TaIr2Zn in I4/mmm, no. 139
functional: r2SCAN meta-GGA
bulk modulus: 274 GPa

InTa2S4 in Imm2
functional: r2SCAN meta-GGA
reflectance (450 nm): 32 %
reflectance (550 nm): 31 %
reflectance (633 nm): 29 %
reflectance (650 nm): 29 %

LaSc2Se4 in Cmcm
functional: r2SCAN meta-GGA
interband ε2 (0.5 eV): 13
interband ε2 (0.75 eV): 13
interband ε2 (1 eV): 6.0
interband ε2 (1.25 eV): 3.7
interband ε2 (1.5 eV): 1.5
interband ε2 (2 eV): 0.69

L12 ytterbium trialuminide, (311) surface plane, 7.6-Å-thick slab
functional: HSE06 hybrid DFT
remark: doubtful: it includes the strain energy of another functional's geometry
surface energy: 1.12 J/m²

Sc5SbSe4 in Immm, no. 71
functional: r2SCAN meta-GGA
permittivity at 633 nm (ε1): 0.54
permittivity at 633 nm (ε2): 4.0

YHfNi2As2 in P63/mmc, no. 194
functional: r2SCAN meta-GGA
states at Fermi level with spin-orbit coupling: 0.38 per eV per atom

In4Se3S in P63mc
functional: r²SCAN+rVV10
bulk modulus: 29 GPa

Ba2YNbO6 in Fm-3m, +1.6% biaxial strain in the (001) plane
functional: r2SCAN meta-GGA
remark: doubtful
mean electron effective mass: 0.74 electron masses

Bi2MgO4 in C2/m, no. 12
functional: r2SCAN meta-GGA
remark: without LO-TO splitting
highest zone-center phonon frequency: 535 cm⁻¹

Sn3ZnO4 in Amm2, no. 38, biaxially strained by -3% in the (001) plane
functional: r²SCAN+D3(BJ)
energy relative to the unstrained cell: 19.02 meV/atom
mean in-plane stress, positive in tension: -6.240 GPa

H3OBr, neutral V_H in a sheet, calculated in a cell of 35 atoms
functional: MS-B86bl
net spin moment of the cell: 1 μB
largest spin moment on one atom: 0.461 μB

thallium pentaphosphide in Pmc21, no. 26
functional: r2SCAN meta-GGA
volume: 23.8 Å³ per atom
experimental value: volume = 22.60 Å³/atom (diffraction)

CaZnSi in Pnma, no. 62
functional: r2SCAN meta-GGA
permittivity at 633 nm (ε1): 16
permittivity at 633 nm (ε2): 20

YPS in Pnma, no. 62, As_S, multiplicity 4, Wyckoff letter c, fractional position 0.49, 0.25, 0.69
functional: r²SCAN with HSE06 band edges
unpaired electrons (charge +1): 0.00
unpaired electrons (charge 0): 1
unpaired electrons (charge -1): 0.00

FeAuF6 in R-3, no. 148
functional: HSE06 hybrid DFT
lowest optical phonon at the zone centre (negative if imaginary): 86.79 cm⁻¹

Pt2BiTe in P-6m2, no. 187
functional: r2SCAN meta-GGA
shear modulus: 24.4 GPa
Young's modulus: 68.8 GPa
Poisson ratio: 0.41
density: 13.4 g/cm³
hydrostatic bulk modulus: 122 GPa
universal anisotropy index: 1.0

Y2CoRu3P4 in C222, +2% biaxial strain in the (001) plane
functional: r2SCAN meta-GGA
lattice constant a: 5.712 Å
lattice constant b: 9.801 Å
lattice constant c: 5.548 Å
density: 7.099 g/cm³
mean distance to the nearest neighbour: 2.456 Å
shortest distance from Co to its first shell of neighbours: 2.300 Å

ordered PbMgSnTe1.5Se1.5 in Pc, no. 7, 2/2 SL
functional: DFT (PBEsol)
volume: 27.9 Å³ per atom

Fe17Ti6O32 in P1, no. 1
functional: r²SCAN+U
formation energy: -2.09 eV per atom

LaZn4 in I4/mmm, no. 139
functional: HSE12
density of states within about 0.2 eV of the Fermi level: 0.236 states/eV per atom

Sc8P3Te3Se in R-3m, no. 166
functional: r2SCAN meta-GGA
interband ε2 (0.5 eV): 37
interband ε2 (0.75 eV): 19
interband ε2 (1 eV): 12
interband ε2 (1.25 eV): 8.6
interband ε2 (1.5 eV): 7.9
interband ε2 (2 eV): 8.5

BaMgAsF in P4/nmm, C on As's site
functional: r²SCAN with HSE06 band edges
emission width at 300 K (hole capture at charge -1): 0.37 eV

Ti3AlN in Pm-3m, no. 221, neutral V_N, under nitrogen-rich conditions
functional: r2SCAN meta-GGA
unrelaxed formation energy: 3.83 eV
change of net moment: 0.0 μB

MnFe8 in I4/mmm, no. 139
functional: r²SCAN + SOC
spin magnetisation: 1.84 T

Na2HgZrSe4 in P2/m, no. 10
functional: r²SCAN+rVV10 shifted to the HSE06 gap
calculated onset above band gap: 0.23 eV
onset of direct absorption at 10 per μm: 1.93 eV
direct absorption at 589 nm: 22 per μm
efficiency of an ideal solar cell 0.5 μm thick by direct absorption: 17.5 %

amorphous Si-K-Zn-O (cation ratio Si:K:Zn = 50:30:20)
functional: r²SCAN+rVV10
remark: a learned potential made the glass; the cells have voids
Cahill-Pohl minimum thermal conductivity at 300 K: 0.77 W/(m K)
Cahill-Pohl minimum thermal conductivity at high temperature: 0.83 W/(m K)
longitudinal speed of sound: 4.40 km/s
transverse speed of sound: 2.50 km/s

La14YSn in P4/mmm, no. 123
functional: r2SCAN meta-GGA
electrons per atom (filled shells, La 5d): 2.3
band centre from the Fermi level (filled shells, La 5d): -0.94 eV
electrons per atom (filled shells, La 4f): 0.1
band centre from the Fermi level (filled shells, La 4f): -0.61 eV
electrons per atom (filled shells, Y 4d): 1.7
band centre from the Fermi level (filled shells, Y 4d): -0.78 eV

Nb2CP MAX phase, (10-12) surface plane
functional: r2SCAN meta-GGA
work function: 3.50 eV

VAgAu2 in P4/mmm
functional: r2SCAN meta-GGA
largest spin moment within a sphere: 2.04 μB

CaAgBiS3 in P21/m
functional: r2SCAN meta-GGA
elastic constant (C11): 56.9 GPa
elastic constant (C12): 27.0 GPa
elastic constant (C13): 37.7 GPa
elastic constant (C22): 105 GPa
elastic constant (C23): 35.2 GPa
elastic constant (C33): 90.5 GPa

HgCdAsP3 in C2
functional: r²SCAN+rVV10
volume: 22.6 Å³ per atom

Dy2InSe in Cmcm
functional: r2SCAN meta-GGA
formation energy: -1.33 eV per atom